Calculated properties

ordered Ba2AsBr0.5I0.5 [R-3m, #166] by SevenNet-0 (machine-learned potential) → compression modulus 24 GPa
Ga2Al [C2/m, #12] by DFT (r2SCAN) → compression modulus 71 GPa
Ti3TaGa2C2 [P3m1, #156] by DFT (r2SCAN) → compression modulus 166 GPa
zircon-type holmium orthovanadate by PBE+D3 → compression modulus 139 GPa; vs measured: bulk modulus 143 GPa (powder, high-pressure X-ray diffraction in argon)